cubic CdF2: calculated and measured properties

Highest zone-center phonon (calculated without LO-TO splitting): calculated: PBE0 302 cm⁻¹; rev-vdW-DF2 300 cm⁻¹; r2SCAN+rVV10 320 cm⁻¹; PBEsol 302.5 cm⁻¹; r2SCAN 313 cm⁻¹; rVV10 300 cm⁻¹; r2SCAN+D3(BJ) 318.3 cm⁻¹; OFR2 307 cm⁻¹; PET-OMat-S (machine-learned potential) 284.6 cm⁻¹; vdW-DF-cx 304 cm⁻¹; optB86b-vdW 302 cm⁻¹; MS2 307 cm⁻¹; HSE06 300 cm⁻¹; LDA 321.3 cm⁻¹ | expt.: 315 cm⁻¹ (300 K, Raman scattering)
C44: calculated: optB86b-vdW 20 GPa; vdW-DF2 17 GPa; PBE 16.9 GPa; HSE06 19.6 GPa; HSE06+D3 22.4 GPa; r2SCAN 24.1 GPa; r2SCAN+D3 24.9 GPa; SevenNet-0 (machine-learned potential) 10.5 GPa; MS2 22.1 GPa; rev-vdW-DF2 19.5 GPa; PET-OMAD-S (machine-learned potential) 18.52 GPa; PBEsol 21.69 GPa; LDA 25.4 GPa; PBE0 20.2 GPa | expt.: 21.8 GPa (cubic); 21.75 GPa; 22 GPa (fluorite, single crystal, 295 K)
Poisson's ratio: calculated: r2SCAN0 0.357; AM05 0.369; revPBE+D3 0.366; MS2 0.364; PBE0 0.364; r2SCAN+rVV10 0.362; PBE 0.368; HSE06 0.364; BLYP 0.372; SevenNet-0 (machine-learned potential) 0.397; r2SCAN+D3 0.361; PBEsol 0.368; LDA+U 0.37; r2SCANh 0.36 | expt.: 0.358 (fluorite, 295 K, Hill average of single-crystal constants, ultrasonic pulse); 0.36 (fluorite, 295 K, Hill average of single-crystal constants, ultrasonic pulse)
Grüneisen parameter at 300 K: calculated: PBEsol 2.104; r2SCAN 1.938; PET-OMAD-S (machine-learned potential) 2.007; LDA 1.956 | expt.: 2.45; 2.446 (fluorite, 295 K); 2.447 (fluorite, 295 K)
C12: calculated: r2SCAN 74.2 GPa; optB88-vdW 63.05 GPa; PBEsol 73.4 GPa; HSE06 64.7 GPa; BEEF-vdW 50.5 GPa; AM05 64.5 GPa; PBE 59.1 GPa; MS2 71.3 GPa; revPBE+D3 57.3 GPa; HSEsol 76 GPa; rev-vdW-DF2 66.5 GPa; r2SCAN+D3 76.5 GPa; LDA 88.75 GPa; PBE0 65.9 GPa | expt.: 67 GPa (cubic); 66.7 GPa
Heat capacity at 300 K: calculated: PBEsol 69.36 J/(K mol CdF2); r2SCAN 68.55 J/(K mol CdF2); PET-OMAD-S (machine-learned potential) 69.72 J/(K mol CdF2); LDA 68.04 J/(K mol CdF2) | expt.: 66.9 J/(mol K) (heat capacity, 298.15 K)